{"compound": "aphthitalite (K₃NaO₈S₂)", "method": "SevenNet-0+D3(BJ) (machine-learned potential)", "compression modulus [GPa]": 37}
{"compound": "ClK", "method": "PET-OMAD-S (machine-learned potential)", "compression modulus [GPa]": 18, "experimental value": "bulk modulus 17.4 GPa (NaCl structure, 298 K, adiabatic)"}
{"compound": "Pt", "method": "GGA-PBEsol", "compression modulus [GPa]": 290, "experimental value": "bulk modulus 278 GPa"}
{"compound": "AgAlTi", "space_group": "I4mm, no. 107", "method": "MACE-MPA-0 (machine-learned potential)", "compression modulus [GPa]": 116}
{"compound": "Pd", "method": "GGA-PBEsol", "compression modulus [GPa]": 204, "experimental value": "bulk modulus 180.8 GPa (298 K, isothermal)"}
{"compound": "VReGa8", "space_group": "Pm-3m", "method": "r²SCAN", "compression modulus [GPa]": 102}
{"compound": "C₃NbTa₂", "space_group": "I4/mmm, no. 139", "method": "SevenNet-0 (machine-learned potential)", "compression modulus [GPa]": 308}
{"compound": "WRuN", "space_group": "P4/nmm", "method": "GGA-PBEsol", "compression modulus [GPa]": 359}
{"compound": "CHfSiZr", "space_group": "P4/mmm, no. 123", "method": "MACE-MPA-0 (machine-learned potential)", "compression modulus [GPa]": 153}
{"compound": "KLiTe", "space_group": "P6₃/mmc, no. 194", "method": "r2SCAN+rVV10", "compression modulus [GPa]": 21}
{"compound": "Ni₃S₂Ti₂", "space_group": "R3̄m, no. 166", "method": "PET-OMat-S (machine-learned potential)", "compression modulus [GPa]": 131}
{"compound": "CaPbSe₂", "space_group": "P4/mmm, no. 123", "method": "GGA-PBEsol", "compression modulus [GPa]": 53}
{"compound": "Cd₄S₃Se", "space_group": "P4̄3m, no. 215", "method": "PET-OMAD-S (machine-learned potential)", "compression modulus [GPa]": 58}
{"compound": "Al₃As₈Ga₄In", "space_group": "R3m, no. 160", "method": "MACE-MPA-0 (machine-learned potential)", "compression modulus [GPa]": 67}
{"compound": "CHfMo", "space_group": "P3m1, no. 156", "method": "GGA-PBEsol", "compression modulus [GPa]": 222}
{"compound": "Na₃O₄Sb", "space_group": "P2/c, no. 13", "method": "r²SCAN", "compression modulus [GPa]": 78}